First-principles data

When Fe2As (P4/nmm) is calculated with r²SCAN, the log moment slope with log volume is 0.60 and the hydrostatic bulk modulus is 107 GPa. Experiment gives it a bulk modulus of 168.6 GPa (high-pressure synchrotron X-ray diffraction).

When MoV3 (Fm-3m) is calculated with r²SCAN, the log moment slope with log volume is 7.42 and the hydrostatic bulk modulus is 183 GPa.

We ran r²SCAN on Ni2CrSe4 (Imma) and found that its log moment slope with log volume is 2.18 and its hydrostatic bulk modulus is 73.4 GPa.

We ran r²SCAN on Co11Y3B4 (P6/mmm) and found that its log moment slope with log volume is 1.21 and its hydrostatic bulk modulus is 179 GPa.

When CdPd2Gd2 (P4/mbm) is calculated with r²SCAN, the log moment slope with log volume is 0.03 and the hydrostatic bulk modulus is 84.9 GPa.

When V3GeCN (P-3m1) is calculated with r²SCAN, the log moment slope with log volume is 2.40 and the hydrostatic bulk modulus is 198 GPa.